First-principles data

CoNiRh4 (C2/m) by DFT-r2SCAN => maximum integrated spin magnetization within an atomic sphere 2.17 Bohr magnetons
Ag3NiSb3S8 (R-3m) by DFT-r2SCAN => maximum integrated spin magnetization within an atomic sphere 1.45 Bohr magnetons
Li5Ni3Co2O10 (P-1) by r2SCAN+U => maximum integrated spin magnetization within an atomic sphere 1.60 Bohr magnetons
HfGeVO6 (P42nm) by r2SCAN+U => maximum integrated spin magnetization within an atomic sphere 0.81 Bohr magnetons, average spin splitting in the highest 1 eV of occupied states 0.013 eV, mean spin-splitting energy over the first 1 eV of the unoccupied bands 0.028 eV, energy of the lowest competing magnetic order relative to the lowest altermagnetic order 0.5 meV per magnetic atom
LiFeP2O7 (P21) by r2SCAN+U => maximum integrated spin magnetization within an atomic sphere 4.05 Bohr magnetons, average spin splitting in the highest 1 eV of occupied states 0.017 eV, mean spin-splitting energy over the first 1 eV of the unoccupied bands 0.002 eV, energy of the lowest competing magnetic order relative to the lowest altermagnetic order 3.4 meV per magnetic atom; vs measured: ordered moment = 4.6 μB (for Fe, at 1.5 K)
NpTe (Fm-3m) by r2SCAN+rVV10 => maximum integrated spin magnetization within an atomic sphere 3.96 Bohr magnetons
Fe5O2F8 (P21) by r2SCAN+U => maximum integrated spin magnetization within an atomic sphere 3.86 Bohr magnetons, average spin splitting in the highest 1 eV of occupied states 0.003 eV, mean spin-splitting energy over the first 1 eV of the unoccupied bands 0.002 eV
Zr2MnIr3 (R-3m) by DFT-r2SCAN => maximum integrated spin magnetization within an atomic sphere 3.21 Bohr magnetons
ScTiIn (Cmcm) by DFT-r2SCAN => maximum integrated spin magnetization within an atomic sphere 1.13 Bohr magnetons
ScHf3V8 (Cm) by DFT-r2SCAN => maximum integrated spin magnetization within an atomic sphere 1.87 Bohr magnetons
Tl2TcCl4F2 (C2/m) by r2SCAN+rVV10 => maximum integrated spin magnetization within an atomic sphere 1.62 Bohr magnetons
MgMn4Sn6 (I-42m) by DFT-r2SCAN => maximum integrated spin magnetization within an atomic sphere 3.17 Bohr magnetons, energy of the lowest competing magnetic order relative to the lowest altermagnetic order -58 meV per magnetic atom